DFT results

At the DFT (r2SCAN) level, BaLaIn6 [Pmm2, No. 25] shows a states at the Fermi level of 0.41 per eV per atom.
According to r2SCAN+rVV10, Ba2GaBiO [P2_1/m, No. 11] has a rms displacement at 298 K (Ba, a) of 0.120 Å, a rms displacement at 298 K (Ba, b) of 0.103 Å, a rms displacement at 298 K (Ba, c) of 0.112 Å, a rms displacement at 298 K (Ga, a) of 0.120 Å, a rms displacement at 298 K (Ga, b) of 0.111 Å and a rms displacement at 298 K (Ga, c) of 0.115 Å.
At the DFT (r2SCAN) level, a neutral Rh vacancy in Y8Rh5C12 [C2/m] (site 4i at 0.12 0 0.13, Rh-rich) shows a unrelaxed formation energy of 1.59 eV and a change of net moment of 0.0 μB.
According to r2SCAN+rVV10, MgHgSn2Sb4 [I-4, No. 82] has a volume of 34.3 Å³ per atom.
At the DFT (r2SCAN) level, demicheleite-(Cl) (BiSCl) [Pnma] shows a volume of 27.1 Å³ per atom. Measurements on it find a volume of 25.79 Å³/atom (diffraction).
At the DFT (PBEsol) level, Zr3Ti3CoSe2 [P-62m, No. 189] shows a lowest optical phonon at the zone centre (negative if imaginary) of 123.5 cm⁻¹, a resistivity from phonons at 300 K (in the basal plane) of 178.8 μΩ cm, a resistivity from phonons at 300 K (along c) of 25.23 μΩ cm, an electron-phonon coupling constant λ of 0.399 and an electrons' mean free path at 300 K of 3.433 nm.
According to r2SCAN+rVV10, C10H18Cl2O2 [P2_1, No. 4] has an energy above hull of 111 meV/atom, a cohesive energy of 4.30 eV/atom and a density of 1.46 g/cm³.
According to DD-r2SCANH, TiP2S6 [Fdd2] has an excess of the least direct gap over the band gap by DD-r2SCANH of 0.03 eV.
According to BLYP, GdRh2Si2 [I4/mmm, No. 139] has a longitudinal speed of sound of 5.29 km/s, a transverse speed of sound of 3.02 km/s and a Debye temperature of 384 K.
At the DFT (r2SCAN) level, ScPdIn2 [I4/mmm] shows a formation energy of -0.62 eV per atom.
According to r2SCAN+SOC, Nb6FePt [Pm-3, No. 200] has an orbital moments (spins along a, Fe) of 0.055 μB.
According to DFT (r2SCAN), ZrMnCoSn [F-43m, No. 216] has a bulk modulus of 177 GPa.